Eu has an ionization energy of 5.67 eV.

The element Gd has an ionization energy of 6.15 eV.